Calculated properties

PbI2 on MoSi2N4
functional: HSE06 with r2SCAN's spin-orbit shift
calculated band gap of MoSi2N4: 2.40 eV
calculated band gap of PbI2: 2.54 eV

Ca2IrAuN [P4/mmm]
functional: r²SCAN
width of the energy range where the principal components of Re ε differ in sign: 0.21 eV
mean ε2 over 800–2500 nm (interband only, no Drude term): 13

Sb2CNS3F11 [P-1, no. 2]
functional: r2SCAN+rVV10
average volume per atom: 16.1 Å^3/atom
measured: volume 17.04 Å³/atom (123 K, diffraction)

BaVOF4 [Pca2_1, no. 29]
functional: r2SCAN+U
average atomic basin volume of barium from Bader analysis: 23.2 Å^3
average atomic basin volume of vanadium from Bader analysis: 6.7 Å^3
average atomic basin volume of oxygen from Bader analysis: 13.2 Å^3
average atomic basin volume of fluorine from Bader analysis: 13.4 Å^3